DFT results

[r²SCAN+rVV10] double perovskite tricalcium tungstate (10-1) on cubic antiperovskite Ca3PN(110): work of separation per unit area = 1.08 J/m^2, shortest nearest-neighbour distance across the interface = 2.33 angstrom, interface dipole barrier = 1.28 eV
[PET-OMAD-S (machine-learned potential)] α′-Ag3In (space group Pm-3m): wavenumber of the lowest-lying optical phonon at the Brillouin zone centre (negative if imaginary) = 89.66 cm⁻¹
[DFT (r2SCAN)] (1-11)-oriented TiV15O24 surface (space group P1), outermost layer 8 O, subsurface 8 V: workfunction = 3.80 eV
[r²SCAN+rVV10] Cs2K2BeP2 (space group R-3m): atomic volume = 35.9 Å³ per atom
[DFT (r2SCAN)] Ba2Ag5Zn3 (space group P-4m2): imaginary part of the dielectric constant due to interband transitions at 0.5 eV = 84, imaginary part of the dielectric constant due to interband transitions at 0.75 eV = 47, imaginary part of the dielectric constant due to interband transitions at 1 eV = 37, imaginary part of the dielectric constant due to interband transitions at 1.25 eV = 33, imaginary part of the dielectric constant due to interband transitions at 1.5 eV = 26, imaginary part of the dielectric constant due to interband transitions at 2 eV = 16
[DFT (r2SCAN)] Y8AsP4S3 (space group R-3m): ρλ figure of merit along the worst transport axis = 20.4 ×10⁻¹⁶ Ω m²
[r²SCAN+rVV10] hexagonal Sb2Te: heat of formation = -0.07 eV per atom
[DFT (r2SCAN)] NiRu3P2 (space group Pmc2_1): reflectivity (450 nm) = 50 %, reflectivity (550 nm) = 54 %, reflectivity (633 nm) = 54 %, reflectivity (650 nm) = 54 %
[DFT (r2SCAN)] In (space group Cmce): unscreened intraband plasma energy = 5.06 eV, unscreened plasma energy (minimum over polarisation directions) = 2.67 eV, lowest plasmon energy = 10.98 eV, −ε1/ε2 at 633 nm = 0.19, solar absorptance αs (opaque) = 29 %, visible transmittance T_vis at a film thickness of 10 nm = 10 %; vs experiment: In (I4/mmm): plasma energy 10.9 eV (unrestricted Drude plus two-Lorentz fit)
[hybrid DFT (HSE06)] Hf0.05Ti0.95O2 (space group Pbca), substitutionally disordered alloy: computed E_gap = 3.91 eV
[hybrid DFT (HSE06)] C12H10Cu2N4O8 (space group P2_1/c): computed E_gap = 3.41 eV
[PET-OMat-S (machine-learned potential)] Sr2HfO4 (space group Pbam), (001) plane strained biaxially by +1.5%: wavenumber of the lowest-lying optical phonon at the Brillouin zone centre (negative if imaginary) = 51.99 cm⁻¹
[hybrid DFT (HSE06)] MgZn3O4 (space group P-43m), under uniaxial strain of -4.5% in the [001] direction, other dimensions fixed: computed direct gap Eg,dir = 3.110 eV; vs experiment: Mg0.25Zn0.75O (alloy, wurtzite, P63mc): band gap 3.8 eV (film, 300 K, optical absorption)
[r²SCAN with HSE06 band edges] SrGaAlS4 (space group P4/nbm), La on Sr's site, in the growth that favours it most (remark: further charges may be stable): E_form at the VBM (q = +1) = -2.13 eV, E_form at the VBM (q = -1) = 5.06 eV
[DFT (PBEsol)] V3Zn (space group P4/mmm): wavenumber of the lowest-lying optical phonon at the Brillouin zone centre (negative if imaginary) = 178.3 cm⁻¹, phonon-limited basal-plane resistivity at room temperature = 32.88 micro-ohm cm, phonon-limited resistivity along the c axis at room temperature = 46.90 micro-ohm cm, electron-phonon coupling parameter = 0.678, electronic mean free path ℓ at room temperature = 2.538 nm
[PBEsol+DMFT] CrRh4CuGa2 (space group P4/mmm), under 2.5 GPa: largest long-lived d-shell local moment in the paramagnetic state = 2.965 μB, maximum instantaneous local moment of a d shell = 3.296 μB